DFT results

HSE06 predicts that AmO2 (Fm-3m) has a largest spin moment on one atom of 4.974 μB.
PBEsol gives rhombohedral KRb2TiCl6 (R-3, rhombohedral) a largest spin moment on one atom of 0.829 μB and an energy of mixing from K3TiCl6 and Rb3TiCl6 in the R-3 structure of -9.877 meV/atom.
PBEsol+SOC gives rhombohedral Mg2MnBr6 (R-3, rhombohedral) a largest spin moment on one atom of 4.398 μB and a largest orbital moment on one atom, in size of 0.011 μB.
PBEsol predicts that tetragonal BaCrS2 (P4/nmm, tetragonal) (↑↓↑↓ spin order) has a largest spin moment on one atom of 3.194 μB and an energy relative to the parallel start of -20.86 meV per Cr atom.
PBEsol gives monoclinic Fe2P2O7 (C2/m, monoclinic) a largest spin moment on one atom of 3.602 μB.
r2SCAN gives Hf2RuTiO8 (Cmmm) (on the lattice of Hf2ZrTiO8) a largest spin moment on one atom of 1.552 μB.
Experiment gives unstrained WV2O6 (P42/mnm) an ordered moment of 0.9 μB (for V, neutron powder diffraction). HSE06 predicts that tetragonal WV2O6 (P4_2/mnm, tetragonal) (uniaxial strain ∥ [100]: +1.5%) has a largest spin moment on one atom of 1.630 μB.
HSE06 gives Sr2LuFeO6 (Fm-3m) (remark: not the ground state) a largest spin moment on one atom of 2.833 μB.
PBEsol predicts that O-site C (site 3 of 4) in orthorhombic TaVO5 (Pnma, orthorhombic) (sublattice concentration 1/20) (remark: doubtful: differences from other cells or methods may come from unequal k-meshes, smearings or other settings) has a largest spin moment on one atom of 0.811 μB.
PBEsol predicts that the (010) surface of Li3SbNi2O6 (C2/m) (13.4 Å film) has a largest spin moment on one atom of 1.554 μB.
PBEsol predicts that orthorhombic IrRuPt2O8 (Immm, orthorhombic) (remark: doubtful: two programs disagree under PBEsol) has a largest spin moment on one atom of 0.301 μB.
PBEsol+U predicts that rhombohedral GdOF has a largest spin moment on one atom of 6.847 μB.
HSE06 predicts that cubic TiVRhGa (F-43m, cubic) has a largest spin moment on one atom of 2.532 μB.
LC-ωPBE gives C8H20AsLiO4 (C2/c) a largest spin moment on one atom of 0.751 μB.
rev-vdW-DF2 gives rhombohedral SmSI (R-3m, rhombohedral) a largest spin moment on one atom of 5.195 μB.
HSE06 predicts that CuPtF6 (P-1) has a largest spin moment on one atom of 0.857 μB.
LDA+SOC gives cubic VPt (Pm-3m, cubic) (keeping the VRu lattice) a largest spin moment on one atom of 0.298 μB and a largest orbital moment on one atom, in size of 0.003 μB.
r2SCAN predicts that CrRuIrGa (R3m) has a largest spin moment on one atom of 2.413 μB.
TASK gives Mg3Mn2HgS6 (P3m1) (remark: not the ground state) a largest spin moment on one atom of 4.552 μB.
PBEsol+SOC predicts that trigonal Sr2CoZnO2Te2 (P3m1, trigonal) has a largest spin moment on one atom of 2.116 μB and a largest orbital moment on one atom, in size of 0.162 μB.
HSE12s gives the (11-20) surface of MnCu3Al6 (P3m1) (6.1 Å film) a largest spin moment on one atom of 4.365 μB.
HSE06 gives trigonal MoMnTe4 (P-3m1, trigonal) a largest spin moment on one atom of 3.897 μB.
PBEsol predicts that Cd2CoAs2O8 (P-1) has a largest spin moment on one atom of 2.550 μB.
r2SCAN predicts that tetragonal SrCrO2 (P4/mmm, tetragonal) (-1% biaxial strain parallel to (100)) has a largest spin moment on one atom of 3.352 μB, an energy relative to the unstrained cell of 2.510 meV/atom and a mean in-plane stress, positive in tension of -2.737 GPa.
HSE06 gives CrP2Se6 (R3) (+3% biaxial strain in the (0001) plane) a largest spin moment on one atom of 3.093 μB.
r2SCAN+rVV10 predicts that monoclinic Tl2ReBr6 (C2/m, monoclinic) (remark: not the ground state) has a largest spin moment on one atom of 2.136 μB.
HSEsol predicts that trigonal CaInVF6 (P312, trigonal) (uniaxial strain ∥ [0001]: -1.5%) has a largest spin moment on one atom of 1.645 μB, an energy relative to the unstrained cell of 0.259 meV/atom and a uniaxial stress, positive in tension of -0.304 GPa.
optB86b-vdW+U gives UNCl (P4/nmm) a largest spin moment on one atom of 1.999 μB.
HSE06 predicts that monoclinic Nb3VAs4Te4 (C2, monoclinic) (P = 4 GPa) has a largest spin moment on one atom of 2.187 μB.
HSE06 gives InNiF6 (R-3) (-1.5% uniaxial strain along [0001]) (remark: doubtful: the run may have ended in a false, metastable or unconverged electronic or spin state) a largest spin moment on one atom of 0.909 μB.
LDA gives a (110) surface slab of InMnI3 (~8 Å thick, indexed on the ordered crystal's axes) (remark: not the ground state) a largest spin moment on one atom of 4.192 μB.
r2SCAN+D3(BJ) gives Sn-site W in α-PbO2-type SnO2 (sublattice concentration 1/8) (remark: doubtful: differences from other cells or methods may come from unequal k-meshes, smearings or other settings) a largest spin moment on one atom of 0.994 μB.